Simulation summary

CaMgSn2Sb4 in R-3m was studied in r2SCAN+rVV10, where its volume equals 29 Å³ per atom.
2H-CuAlO2 in P63/mmc was studied in PET-OMAD-S (machine-learned potential), where its volume equals 10 Å³ per atom. As measured, it has a volume of 9.99 Å³/atom (diffraction).
Within r²SCAN, Ag5Bi2F12 in C2/m is found to have a volume of 14 Å³ per atom.
Sr2RhMnN in P4/mmm was studied in MS0, where its volume equals 23 Å³ per atom.
Within r²SCAN, Na2Tl3RhF9 in P-3m1 is found to have a volume of 16 Å³ per atom.
Within LDA, Bi2InO4F in C2/m is found to have a volume of 14 Å³ per atom.
SbAsOSeS in P21/c was studied in r2SCAN+D4, where its volume equals 24 Å³ per atom.
CdS in R3m was studied in r²SCAN, where its volume equals 25 Å³ per atom. As measured, CdS (F-43m) has a volume of 24.81 Å³/atom (diffraction).
HfZr2IrAu2In3 in Amm2 was studied in r²SCAN, where its volume equals 20 Å³ per atom.
Within r²SCAN, HfV6Ge6 in P6/mmm is found to have a volume of 15 Å³ per atom.
Within r²SCAN, Ga3AlBAs5 in R3m is found to have a volume of 21 Å³ per atom.
CrMo3Ru2 in R-3m (biaxially strained by -2.4% in the (11-20) plane) was studied in HSE06, where its volume equals 14 Å³ per atom.
Pr3Nd2N4 in P-3m1 was studied in r²SCAN, where its volume equals 20 Å³ per atom.
Li2YScTe4 in P2/m was studied in r²SCAN, where its volume equals 28 Å³ per atom.
Within r2SCAN+rVV10, Be2TeSe in Pna21 is found to have a volume of 20 Å³ per atom.
SnHg2ZnS4 in I-42m was studied in HSE06, where its volume equals 26 Å³ per atom.